Simulation summary

We ran r2SCAN+rVV10 on cubic CuS$_2$(100)/cubic MgO(100) and found that its minimum atom–atom distance between film and substrate is 2.79 angstrom and its interface dipole is 0.220 eV.
When Ba1 In1 Pd1 Sn2 [#107] is calculated with DFT-r2SCAN, the small-sphere absorption in water over the 400–700 nm range is 20 μm²/μm³ and the small-sphere absorption in water over the 700–1350 nm range is 5.3 μm²/μm³.
We ran HSE06+BSE on H1 K1 S1 [#11] ((001) biaxial strain, ε$_∥$ = +2.4%, ε$_⊥$ = 0) and found that its E$_B$ of the lowest-lying direct exciton is 0.816 eV, its lowest optically allowed excitonic transition energy is 3.438 eV and its RI at 589 nm (incl. excitons) is 1.944.
When Cu2 O4 Pr1 Y1 [#164] is calculated with r2SCAN shifted to the HSE06 gap, the n$_∞$ is 2.06, the optical dielectric constant is 4.24, the optical constant n at 589 nm is 2.15, the birefringence Δn at long wavelengths is 0.129, the birefringence value (Δn) at λ = 589 nm is 0.166 and the Abbe no. is 16.
When AuSbSe [Cm] is calculated with r2SCAN+rVV10, the worst-axis ρ$_{0λ}$ is 54.3 ×10⁻¹⁶ Ω m².
We ran DFT-PBEsol on In1 Li5 O4 [#10] and found that its Debye temperature (elastic) is 618.9 K.
When amorphous Ti80Zn20 oxide is calculated with r2SCAN with HSE06's shift (remark: a learned potential made the glass), the calculated optical band gap (Tauc) is 4.003 eV and the index of refraction (n) for 633 nm light is 2.376.
When a K atom occupying a Ba lattice site (K$_{\mathrm{Ba}}$) in Ba2 F1 In1 O3 [#129] (2c lattice site at (0.25, 0.25, 0.38) in reduced coordinates) is calculated with r2SCAN with HSE06 band edges (remark: further charges may be stable), the zero-phonon line for electron capture in charge state 0 is 3.18 eV, the structural relaxation energy after a defect of charge 0 captures an electron is 0.91 eV, the mean phonon energy E$_{ph}$ for capture of an electron by the 0 charge state is 43 meV, the Huang–Rhys factor S (lower bound, electron capture, q = 0) is 21.2, the classical energy barrier to non-radiative electron capture by the defect in charge state 0 is 1.40 eV and the emission peak energy for radiative electron capture in charge state 0 is 2.26 eV.
We ran DFT-HSE06 on Al4 In1 N5 [#36] and found that its calculated VBM–CBM gap is 3.37 eV. When Al0.8In0.2N (alloy, P63mc) is measured, the band gap is 4.24 eV (film, along c, 300 K, spectroscopic ellipsometry).
When C$_6$H$_{12}$O$_2$N$_2$ [#2] is calculated with r2SCAN with spin–orbit coupling, the r2SCAN+SOC band gap is 4.88 eV.
When Cl1 F1 H4 Na6 [#12] is calculated with GW (G₀W₀@r2SCAN), the calculated minimum vertical band gap is 6.671 eV.
We ran DFT-r2SCAN on Ag1 Ba5 Pt1 [#11] and found that its density of states at the Fermi level is 0.91 per eV per atom.
When As1 Ga1 S1 Zn1 [#160] (biaxial ε$_∥$ = +1.5%, (0001) plane) is calculated with DFT (LDA), the calculated minimum vertical band gap is 0.880 eV.
We ran DFT-r2SCAN on CaPt3Si2 [C2/m] and found that its calcium electric field gradient (V$_{zz}$) is 1.17 ×10²¹ V/m², its quadrupole asymmetry parameter for calcium is 0.99, its absolute value of eQV_zz/h at the calcium nucleus is 1.15 MHz and its highest pure quadrupole resonance frequency of calcium is 0.221 MHz.
We ran DFT-r2SCAN on Y6PdSe2S3 [C2/m] and found that its Y 4d partial density of states at the Fermi level per eV per Y atom is 0.71, its Pd 4d partial density of states at the Fermi level per eV per Pd atom is 0.13, its Se 4p partial density of states at the Fermi level per eV per Se atom is 0.078 and its S 3p partial density of states at the Fermi level per eV per S atom is 0.076.
When O4 Sc1 W1 [#65] is calculated with r2SCAN+U, the shear modulus of elasticity is 102 GPa and the E is 264 GPa.
We ran DFT-r2SCAN on the (010) surface of LiH2AsO4 [Pna21] (ending in Li over 2 O, from the bulk band edges) and found that its CBM depth below vacuum is 2.97 eV.
When the Pt$_3$Sn(111)/WSe$_2$ monolayer junction is calculated with r2SCAN+rVV10 with HSE06 band edges (remark: this method failed a lab check: a barrier's change between two contacts, against spectra), the n-type SBH is 0.973 eV and the p-type SBH is 0.777 eV.
We ran DFT-r2SCAN on Fe1 Te2 Zr6 [#189] and found that its square root of the c-axis mean-square displacement (MSD) of Zr at 298 K is 0.084 angstrom, its square root of the mean-square displacement (MSD) of Zr along an axis normal to c at 298 K is 0.072 angstrom, its square root of the c-axis mean-square displacement (MSD) of Fe at 298 K is 0.089 angstrom, its square root of the mean-square displacement (MSD) of Fe along an axis normal to c at 298 K is 0.088 angstrom, its square root of the c-axis mean-square displacement (MSD) of Te at 298 K is 0.067 angstrom and its square root of the mean-square displacement (MSD) of Te along an axis normal to c at 298 K is 0.069 angstrom.
We ran DFT-HSE06 on a Zr atom occupying an Al site (Zr$_{\mathrm{Al}}$) in amorphous Al$_{40}$O$_{60}$ (at.%) (site average) (remark: this method missed its lab check; a learned potential made the glass) and found that its 0 → +1 charge transition level above the valence band top, atoms fixed in the relaxed structure of charge state 0 is 3.16 eV, its vertical trap depth below the conduction band edge for q = 0 → +1 is 2.30 eV, its -1 → 0 charge transition level above the valence band top, atoms fixed in the relaxed structure of charge state -1 is 3.07 eV and its vertical trap depth below the conduction band edge for q = -1 → 0 is 2.39 eV.
When ScAlSe3 [Pnma] is calculated with DFT-HSE06, the calculated VBM–CBM gap is 2.64 eV.
We ran DFT-r2SCAN on As1 Ir2 La2 O2 P1 [#99] and found that its width of the energy range where the principal components of Re ε differ in sign is 0.46 eV and its mean ε2 over 800–2500 nm (interband only, no Drude term) is 4.3.
When a (001)-oriented surface of scheelite-type PrAsO$_4$ is calculated with the study of adsorption in HSE06+D4 (starting from r2SCAN's structures), the H* adsorption energy ΔE$_{ads}$ (hybrid DFT, HSE06+D4) is 0.888 eV.
When Mn4 Sn1 Te8 [#166] is calculated with r2SCAN+rVV10, the volume scaling exponent of the magnetic moment is 0.35 and the bulk modulus B is 28.2 GPa.